First-principles data

When Ni₂CuIn intermetallic (I4/mmm) is calculated with r²SCAN (remark: metallic, and in good metals electrons carry most of the heat), the electronic thermal conductivity by Wiedemann Franz at 300 K is 160 W/(m K), the bulk over shear modulus is 2.75, the longitudinal sound speed is 5.03 km/s, the transverse sound speed is 2.49 km/s, the mean sound speed is 2.79 km/s, the Debye temperature is 354 K and the minimum lattice thermal conductivity is 1.0 W/(m K).

We ran r²SCAN on TbHg intermetallic (Pm3̄m) (remark: metallic, and in good metals electrons carry most of the heat) and found that its electronic thermal conductivity by Wiedemann Franz at 300 K is 16 W/(m K), its bulk over shear modulus is 2.65, its longitudinal sound speed is 3.08 km/s, its transverse sound speed is 1.54 km/s, its mean sound speed is 1.73 km/s, its Debye temperature is 175 K and its minimum lattice thermal conductivity is 0.40 W/(m K).

When In₅Bi₃ intermetallic (I4/mcm) is calculated with r2SCAN+rVV10 (remark: metallic, and in good metals electrons carry most of the heat), the electronic thermal conductivity by Wiedemann Franz at 300 K (PBEsol + spin-orbit coupling) is 4.5 W/(m K), the bulk over shear modulus is 6.17, the longitudinal sound speed is 2.56 km/s, the transverse sound speed is 0.94 km/s, the mean sound speed is 1.06 km/s, the Debye temperature is 104 K and the minimum lattice thermal conductivity is 0.27 W/(m K).

When Ir₂TiGa intermetallic (I4/mmm) is calculated with r²SCAN (remark: metallic, and in good metals electrons carry most of the heat), the electronic thermal conductivity by Wiedemann Franz at 300 K is 45 W/(m K), the bulk over shear modulus is 2.17, the longitudinal sound speed is 5.29 km/s, the transverse sound speed is 2.83 km/s, the mean sound speed is 3.16 km/s, the Debye temperature is 387 K and the minimum lattice thermal conductivity is 1.0 W/(m K).

When ε-Fe2N-type W₂C (300 K) is calculated with r²SCAN (remark: metallic, and in good metals electrons carry most of the heat; the lattice part leaves out scattering by electrons, so may be too high), the electronic thermal conductivity by Wiedemann Franz at 300 K is 16 W/(m K), the lattice thermal conductivity (a) is 14 W/(m K), the lattice thermal conductivity (b) is 14 W/(m K) and the lattice thermal conductivity (c) is 12 W/(m K). In experiments on W2C (hexagonal), the thermal conductivity is 30.1 W/(m K). In experiments on W2C (phase not stated), the thermal conductivity is 29 W/(m K) (298 K).

When ScSi (scandium silicide) (Pnma) is calculated with r²SCAN (remark: metallic, and in good metals electrons carry most of the heat), the electronic thermal conductivity by Wiedemann Franz at 300 K is 39 W/(m K), the bulk over shear modulus is 1.34, the longitudinal sound speed is 7.98 km/s, the transverse sound speed is 4.88 km/s, the mean sound speed is 5.39 km/s, the Debye temperature is 612 K and the minimum lattice thermal conductivity is 1.4 W/(m K).

We ran r²SCAN on ZrIrSi (Pnma) (remark: metallic, and in good metals electrons carry most of the heat) and found that its electronic thermal conductivity by Wiedemann Franz at 300 K is 7.5 W/(m K), its bulk over shear modulus is 1.80, its longitudinal sound speed is 5.91 km/s, its transverse sound speed is 3.34 km/s, its mean sound speed is 3.71 km/s, its Debye temperature is 438 K and its minimum lattice thermal conductivity is 1.1 W/(m K).

When full-Heusler ScNi₂Sn is calculated with r²SCAN (remark: metallic, and in good metals electrons carry most of the heat), the electronic thermal conductivity by Wiedemann Franz at 300 K is 17 W/(m K), the bulk over shear modulus is 2.41, the longitudinal sound speed is 5.31 km/s, the transverse sound speed is 2.75 km/s, the mean sound speed is 3.07 km/s, the Debye temperature is 371 K and the minimum lattice thermal conductivity is 0.99 W/(m K).

We ran r²SCAN on CaCu2Al3 (P6/mmm) (remark: metallic, and in good metals electrons carry most of the heat) and found that its electronic thermal conductivity by Wiedemann Franz at 300 K is 84 W/(m K), its bulk over shear modulus is 1.30, its longitudinal sound speed is 6.67 km/s, its transverse sound speed is 4.11 km/s, its mean sound speed is 4.53 km/s, its Debye temperature is 525 K and its minimum lattice thermal conductivity is 1.3 W/(m K).

When Sc3TiIr4 (P4/mmm) is calculated with r²SCAN (remark: metallic, and in good metals electrons carry most of the heat), the electronic thermal conductivity by Wiedemann Franz at 300 K is 53 W/(m K), the bulk over shear modulus is 2.27, the longitudinal sound speed is 4.93 km/s, the transverse sound speed is 2.60 km/s, the mean sound speed is 2.90 km/s, the Debye temperature is 342 K and the minimum lattice thermal conductivity is 0.88 W/(m K).

When Np (Pnma) is calculated with r²SCAN (remark: metallic, and in good metals electrons carry most of the heat), the electronic thermal conductivity by Wiedemann Franz at 300 K is 9.0 W/(m K), the bulk over shear modulus is 1.45, the longitudinal sound speed is 3.73 km/s, the transverse sound speed is 2.24 km/s, the mean sound speed is 2.48 km/s, the Debye temperature is 280 K and the minimum lattice thermal conductivity is 0.66 W/(m K). Experimentally, Np (Pnma) has a longitudinal speed of sound of 3.34 km/s (polycrystal, 298 K, Ultrasonic pulse overlap), a transverse speed of sound of 2 km/s (polycrystal, 298 K, Ultrasonic pulse overlap) and a Debye temperature of 188 K (α).

When YMgPd (P-62m) is calculated with r²SCAN (remark: metallic, and in good metals electrons carry most of the heat), the electronic thermal conductivity by Wiedemann Franz at 300 K is 13 W/(m K), the bulk over shear modulus is 4.18, the longitudinal sound speed is 4.22 km/s, the transverse sound speed is 1.80 km/s, the mean sound speed is 2.03 km/s, the Debye temperature is 217 K and the minimum lattice thermal conductivity is 0.56 W/(m K).